First-principles data

MgBe$_2$(PO$_4$)$_2$ (space group C2/c, monoclinic) was studied in a hybrid's calculation of manganese's light (HSE06 ΔSCF on r²SCAN+U's structure, scaled to measurement), where its luminescence energy of divalent manganese equals 2.34 eV.
Within r²SCAN+rVV10 shifted to the HSE06 gap, RbAgZrTe$_2$S (space group P2$_1$/m, monoclinic) is found to have a refractive index in the long-wavelength limit of 2.96, an electronic dielectric constant of 8.78, a real part of the complex refractive index at 589 nm of 3.51, a zero-frequency electronic birefringence Δn(0) of 0.434, a birefringence at 589 nm of 0.702 and a photon energy at which the direct absorption coefficient reaches 1 μm⁻¹ of 0.88 eV.